## PbSe, sheet
HSE06@PBE results
calculated direct band gap: 2.729 eV

## BN [P-6m2], sheet, 1 layer
non-SCC DFTB+LJ (tight binding) results
calculated direct band gap: 3.932 eV
measured: BN (hexagonal (layered), P63/mmc): smallest direct gap 6.42 eV (film, 300 K, photocurrent excitation spectroscopy)

## BaCu2S2 [I4/mmm]
MS2 results
calculated direct band gap: 0.548 eV
measured: BaCu2S2 (α, Pnma): band gap 2.3 eV

## Mg2SiO4 [Fd-3m]
HSE06@PBE results
calculated direct band gap: 6.955 eV
measured: Mg2SiO4 (Pnma): optical gap 8.4 eV (optical absorption and reflectivity)

## AlH3 [R-3c], -1% biaxial strain in the (10-10) plane
PBE0 results
calculated direct band gap: 4.764 eV
measured: unstrained AlH3 (R-3c): optical gap 3.72 eV (powder, UV-vis diffuse reflectance absorption edge)

## hexagonal lanthanum oxysulphide [P-3m1]
HSE06@PBE results
calculated direct band gap: 4.782 eV

## rock-salt magnesium selenide [Fm-3m]
LAK results
calculated direct band gap: 3.865 eV
measured: MgSe (zinc blende, F-43m): band gap 4.05 eV (300 K)

## rhombohedral CuBa2O2Cl [R-3m], +0.5% strain applied along the [0001] axis
HSE results
calculated direct band gap: 3.948 eV

## aluminium arsenide (AlAs), -0.5% strain applied along the [001] axis
r²SCAN results
calculated direct band gap: 2.630 eV
measured: unstrained AlAs (F-43m): smallest direct gap 3.02 eV (300 K)

## NaCl-type barium monosulfide, biaxial ε_∥ = -0.5%, (001) plane
PBE+D3(BJ)+SOC results
calculated direct band gap: 2.178 eV
measured: unstrained BaS (NaCl type, Fm-3m): smallest direct gap 3.94 eV (single crystal, 2 K, direct gap at X point)

## tetragonal plumbous oxide, two-dimensional structure, 2 layers thick
HSE06@PBE results
calculated direct band gap: 3.205 eV
measured: bulk PbO (P4/nmm): smallest direct gap 2.84 eV (300 K, optical absorption)

## rhombohedral ordered Ga0.25Al0.75As [R3m], with the lattice vectors of InAl3As4
HSE06+D3(BJ) results
calculated direct band gap: 1.746 eV
measured: unstrained Ga0.25Al0.75As (alloy, F-43m): smallest direct gap 2.42 eV (300 K, Schottky barrier photoresponse)